We ran r²SCANh on CsZr<sub>2</sub>Ti<sub>3</sub>NbO<sub>13</sub> in P-1, no. 2 and found that its calculated band gap is 4.72 eV.

When Ce<sub>4</sub>TiO<sub>4</sub>Te<sub>4</sub> in C2/m, no. 12 is calculated with HSE06, the calculated band gap is 0.41 eV.

We ran HSE06 on KGdSiTe4 in P21 and found that its calculated band gap is 1.82 eV.

We ran LDA+U on Zn6S2SeTe3 in Cm and found that its calculated band gap is 0.66 eV.

When the (110) face of HfRhCuAl in F-43m, no. 216 (4.4 Å film) is calculated with optPBE-vdW, the calculated band gap is 0.00 eV.

When CsCoMo<sub>2</sub>O<sub>8</sub> in C2/m, no. 12 is calculated with r²SCAN+U, the calculated band gap is 2.73 eV.

When CaPtGeH in P4/nmm is calculated with PBEsol, the calculated band gap is 0.00 eV.

When CaZnGe<sub>2</sub>O<sub>6</sub> in R-3, no. 148 is calculated with DSH, the calculated band gap is 7.01 eV.

When Ba<sub>2</sub>PdCuP<sub>2</sub> in P-6m2, no. 187 is calculated with HISS, the calculated band gap is 0.00 eV.

We ran HISS on the (110) surface of YbPb in P4/mmm (5.0 Å film) and found that its calculated band gap is 0.00 eV.

When Pd<sub>8</sub>SiGe<sub>3</sub> in I4mm, no. 107 is calculated with HSE06, the calculated band gap is 0.00 eV.

When Bi8TiF6 in P4/nmm is calculated with HSE06, the calculated band gap is 1.03 eV.

We ran HSEsol on the (11-20) face of CsICl<sub>6</sub> in R-3m, no. 166 (15.0 Å film) and found that its calculated band gap is 3.06 eV.

We ran HSE06 on AuPd in P-6m2, no. 187 (on the lattice of PtPd) and found that its calculated band gap is 0.00 eV.

When K<sub>2</sub>SrHfH<sub>8</sub> in I-4, no. 82 is calculated with HSE06, the calculated band gap is 3.27 eV.

We ran BEEF-vdW on Mg<sub>2</sub>Zn<sub>4</sub>S<sub>5</sub>Se in Pmm2, no. 25 and found that its calculated band gap is 0.24 eV.

We ran r²SCAN on Ta<sub>4</sub>FeC<sub>2</sub> in Cmcm, no. 63 and found that its calculated band gap is 0.00 eV.

We ran r²SCAN-L on SnAs<sub>2</sub>S<sub>2</sub>Te<sub>2</sub> in R3m, no. 160 (on the lattice of SnSb2S2Te2) and found that its calculated band gap is 0.00 eV.

When CsBaPS<sub>4</sub> in Pnma, no. 62 is calculated with HSE06, the calculated band gap is 3.39 eV.

We ran HSE06 on a statistically disordered mixed crystal of (Sb<sub>0.75</sub>Rh<sub>0.25</sub>)<sub>2</sub>Se<sub>3</sub> in Pnma, no. 62 (remark: The cell didn't keep the structure that is given, since its atoms moved up to 1.2 Å from their sites, so its values are those of a distorted form) and found that its calculated band gap is 0.47 eV.

We ran PBEsol on BeZnCd<sub>2</sub>S<sub>4</sub> in P-42m, no. 111 and found that its calculated band gap is 1.84 eV.

As measured, TeO3 (R-3c) has a band gap of 3.1 eV (reanalysis of a published diffuse reflectance spectrum). We ran HSE06 on tellurium trioxide (TeO<sub>3</sub>) in R-3c, no. 167 and found that its calculated band gap is 3.08 eV.

When Sr<sub>4</sub>Hf<sub>3</sub>O<sub>10</sub> in I4/mmm, no. 139 (+1% biaxial strain in the (110) plane) is calculated with PBEsol, the calculated band gap is 3.63 eV.

We ran HSE06 on Ca<sub>4</sub>AsP<sub>11</sub> in P1, no. 1 (+2% biaxial strain in the (100) plane, other dimensions held) and found that its calculated band gap is 1.81 eV.

We ran r²SCAN on CsAg2VSe3S in Ama2 and found that its calculated band gap is 1.03 eV.

When AgCuS<sub>4</sub> in P2/c, no. 13 is calculated with HSE06, the calculated band gap is 0.31 eV.

We ran HISS+SOC on Mg<sub>3</sub>MoAs<sub>4</sub> in Pmn2<sub>1</sub>, no. 31 and found that its calculated band gap is 1.17 eV.

When the (10-10) face of V<sub>2</sub>ZnN in P6<sub>3</sub>/mmc, no. 194 (5.0 Å film) is calculated with HISS, the calculated band gap is 0.00 eV.

When H<sub>6</sub>O<sub>2</sub>ICl in R3m, no. 160 (-3% biaxial strain in the (0001) plane, other dimensions held) is calculated with HSE12s, the calculated band gap is 5.70 eV.

We ran PBEsol on CdLu<sub>2</sub>SiO<sub>6</sub> in R-3, no. 148 and found that its calculated band gap is 3.12 eV.

We ran HSE06 on C<sub>24</sub>H<sub>16</sub>Mo<sub>3</sub>N<sub>4</sub>O<sub>9</sub> in C2, no. 5 and found that its calculated band gap is 3.33 eV.

When CsKVS3 in C2/m is calculated with HSE06, the calculated band gap is 1.98 eV.